Computed values

Calculations on Ni1 Sc3 Zn2 (space group P4/mmm) with PBEsol+DMFT yield an electronic heat capacity coefficient γ of 10.854 mJ/(mol K²). Calculations on Ga2 Pd9 Zr1 (space group P4/mmm) with DFT-r2SCAN yield an energy above hull of 23 meV/atom, a cohesive energy of 4.63 eV/atom, a states at Fermi level of 0.54 per eV per atom, an unenhanced Sommerfeld coefficient of 15.1 mJ/(mol K²) and a density of 10.87 g/cm³. Measurements on Ge2 O7 Tb2 (P41212) find a heat capacity of 227.1 J/(mol K) (polycrystal, 298 K, DSC at 350-1000 K). With a learned potential, harmonic, at constant volume, without any electrons' part, on a structure that the potential relaxed and DFT didn't, we obtain for Ge2 O7 Tb2 (space group Fd-3m) (element: Ge) a harmonic heat capacity at 298 K by a learned potential of 204 J/(mol K). Calculations on N2 S6 V1 (space group R3) with PBEsol+DMFT yield an electronic heat capacity coefficient γ of 12.663 mJ/(mol K²). Calculations on amorphous Ge0.12Sb0.48Te0.4 with r2SCAN+rVV10 (remark: a learned potential made the glass) yield a vibrational entropy at 300 K of 5.82 k_B per atom and a zero-point energy of 18.5 meV/atom. Calculations on Ag1 Mg5 Rh1 (space group P4/mmm) with DFT-r2SCAN yield an energy above hull of 64 meV/atom, a cohesive energy of 2.61 eV/atom, a states at Fermi level of 0.36 per eV per atom, an unenhanced Sommerfeld coefficient of 5.95 mJ/(mol K²) and a density of 4.02 g/cm³. With r2SCAN+rVV10, we obtain for Sn2 Sr1 Te4 (space group Cmcm) an energy above hull of 75 meV/atom, a cohesive energy of 3.37 eV/atom, a states at Fermi level of 0.05 per eV per atom, an unenhanced Sommerfeld coefficient of 0.91 mJ/(mol K²), a density of 5.93 g/cm³ and a formation energy with spin-orbit coupling of -0.668 eV/atom. With PBEsol+DMFT, we obtain for Rh1 Sc3 Zn2 (space group P4/mmm) an electronic heat capacity coefficient γ of 10.572 mJ/(mol K²). With PBEsol+DMFT, we obtain for Ruddlesden-Popper Ba2RuO4 an electronic heat capacity coefficient γ of 19.278 mJ/(mol K²). With DFT-r2SCAN, we obtain for La1 Ni2 Zr1 (space group P4/mmm) an energy above hull of 84 meV/atom, a cohesive energy of 5.01 eV/atom, a states at Fermi level of 0.88 per eV per atom, an unenhanced Sommerfeld coefficient of 8.32 mJ/(mol K²) and a density of 7.59 g/cm³. Calculations on Pu1 Te2 (space group P4/nmm) with r2SCAN+rVV10 yield an energy above hull of 0.0 meV/atom, a cohesive energy of 4.14 eV/atom, a states at Fermi level of 0.96 per eV per atom, an unenhanced Sommerfeld coefficient of 6.81 mJ/(mol K²), a density of 9.29 g/cm³ and a formation energy with spin-orbit coupling of -1.195 eV/atom. As measured, C1 Ta1 (Fm-3m) has a heat capacity of 36.8 J/(mol K) (298.15 K). With r2SCAN, harmonic, at constant volume, we obtain for C1 Ta1 (space group P63/mmc) a harmonic heat capacity at 298 K by r2SCAN of 36.4 J/(mol K). Calculations on ordered AlAs0.25P0.75 (space group P3m1) with DFT-PBEsol yield a lowest optical phonon at the zone centre (negative if imaginary) of 65.56 cm⁻¹, a mean linear thermal expansion coefficient at 300 K of 2.798 10⁻⁶/K, a thermal expansion coefficient across the c axis at 300 K of 2.943 10⁻⁶/K, a thermal expansion coefficient along the c axis at 300 K of 2.508 10⁻⁶/K, a mean Grüneisen parameter at 300 K of 0.419 and a heat capacity at constant pressure at 300 K of 42.14 J/(mol K). With DFT-r2SCAN, we obtain for Au1 Li2 Tl1 (space group F-43m) an energy above hull of 6 meV/atom, a cohesive energy of 2.55 eV/atom, a states at Fermi level of 0.30 per eV per atom, an unenhanced Sommerfeld coefficient of 2.80 mJ/(mol K²), a density of 9.66 g/cm³ and a formation energy with spin-orbit coupling of -0.404 eV/atom. Calculations on Al1 La2 Ru2 (space group Cmce) with DFT-r2SCAN yield an energy above hull of 30 meV/atom, a cohesive energy of 5.26 eV/atom, a states at Fermi level of 0.58 per eV per atom, an unenhanced Sommerfeld coefficient of 6.80 mJ/(mol K²) and a density of 7.60 g/cm³. With DFT-r2SCAN, we obtain for F1 Ir1 Se2 (space group C2/m) a vibrational entropy (50 K) of 10.8 J/(mol K), a vibrational entropy (100 K) of 36.4 J/(mol K), a vibrational entropy (200 K) of 84.4 J/(mol K), a vibrational entropy (298 K) of 119.2 J/(mol K), a vibrational entropy (600 K) of 185.6 J/(mol K) and a vibrational entropy (1000 K) of 235.6 J/(mol K). With DFT-r2SCAN, we obtain for C1 In1 Ta1 Ti1 (space group P-3m1) an energy above hull of 24 meV/atom, a cohesive energy of 6.31 eV/atom, a states at Fermi level of 0.31 per eV per atom, an unenhanced Sommerfeld coefficient of 2.88 mJ/(mol K²), a density of 9.68 g/cm³ and a formation energy with spin-orbit coupling of -0.648 eV/atom. Calculations on Ni3 O8 V2 (space group Cmce) with r2SCAN+U yield an isochoric heat capacity (50 K) of 22 J/(mol K), an isochoric heat capacity (100 K) of 87 J/(mol K), an isochoric heat capacity (200 K) of 187 J/(mol K), an isochoric heat capacity (298 K) of 239 J/(mol K), an isochoric heat capacity (600 K) of 296 J/(mol K) and an isochoric heat capacity (1000 K) of 313 J/(mol K). With r2SCAN+U, quasi-harmonic to first order, at constant pressure, with the electrons' part, if any, we obtain for CuFeO3 (space group R-3) a heat capacity at constant pressure at 300 K by r2SCAN+U of 97.5 J/(mol K). With DFT-r2SCAN, we obtain for Cu1 Ga1 Pd1 Sc1 (space group F-43m) an energy above hull of 53 meV/atom, a cohesive energy of 4.33 eV/atom, a states at Fermi level of 0.48 per eV per atom, an unenhanced Sommerfeld coefficient of 4.56 mJ/(mol K²) and a density of 7.73 g/cm³. With DFT-r2SCAN, we obtain for Ca2 Fe1 Ir3 Si4 (space group P-4m2) an energy above hull of 81 meV/atom, a cohesive energy of 5.67 eV/atom, a states at Fermi level of 0.53 per eV per atom, an unenhanced Sommerfeld coefficient of 12.5 mJ/(mol K²), a density of 8.27 g/cm³ and a formation energy with spin-orbit coupling of -0.774 eV/atom. With r2SCAN+rVV10, we obtain for Cd1 Ge1 Po4 Tl2 (space group I-42m) an energy above hull of 0.0 meV/atom, a cohesive energy of 2.68 eV/atom, a states at Fermi level of 0.011 per eV per atom, an unenhanced Sommerfeld coefficient of 0.24 mJ/(mol K²), a density of 8.92 g/cm³ and a formation energy with spin-orbit coupling of -0.117 eV/atom. Experiment gives Mg2Ge (Fm-3m) a linear thermal expansion coefficient of 15 10⁻⁶/K (300 K, quoted from Chung et al.), a Grüneisen parameter of 1.46 (polycrystal, 295 K, macroscopic value from thermal expansion and calorimetry), a heat capacity of 16.62 cal/(mol K) (298 K) and a standard entropy of 20.67 cal/(mol K) (298 K). With DFT-PBEsol, we obtain for cubic Mg2Ge a lowest optical phonon at the zone centre (negative if imaginary) of 217.5 cm⁻¹, a mean linear thermal expansion coefficient at 300 K of 15.36 10⁻⁶/K, a mean Grüneisen parameter at 300 K of 1.373, a heat capacity at constant pressure at 300 K of 70.65 J/(mol K) and an entropy at 298.15 K of 88.77 J/(mol K). With DFT-r2SCAN, we obtain for Ca2ZnGa (space group Fm-3m) an energy above hull of 33 meV/atom, a cohesive energy of 2.49 eV/atom, a states at Fermi level of 0.48 per eV per atom, an unenhanced Sommerfeld coefficient of 4.56 mJ/(mol K²) and a density of 3.68 g/cm³.